First-principles data

Al₂SiN₃ (space group Pnnm, orthorhombic); r²SCAN; volume 11.2 Å³ per atom
TaRb₂SeCl₅ (space group I4mm, tetragonal); r2SCAN+rVV10; volume 28.1 Å³ per atom
PaNp4S10 (space group I4/m); r²SCAN; volume 23.0 Å³ per atom
SrBa₃O₃ (space group P-1, triclinic); r²SCAN; volume 30.0 Å³ per atom
AlB₃N₄ (space group P-4m2, tetragonal), P = 6 GPa; GGA-PBEsol; volume 6.8 Å³ per atom
CuNiCo (space group P3m1, trigonal), P = 8 GPa; GGA-PBEsol; volume 10.3 Å³ per atom
ordered Y₂CoIn₀.₅Ga₁.₅ (space group Cm, monoclinic), +3% [010] uniaxial strain; r²SCAN; volume 21.1 Å³ per atom
Pt₃Y₂Si (space group P2₁/c, monoclinic); r²SCAN; volume 19.4 Å³ per atom
Na3NpV2Se6 (space group C2/m); r²SCAN; volume 22.8 Å³ per atom
CuNiAgHf (space group Pmmm, orthorhombic); r2SCAN+rVV10; volume 14.8 Å³ per atom
NaAsS2 (space group P21/c); HSE; volume 24.3 Å³ per atom [lab value: volume 23.13 Å³/atom (diffraction)]
CdLiRbCl₄ (space group P2₁/m, monoclinic); r2SCAN+rVV10; volume 25.0 Å³ per atom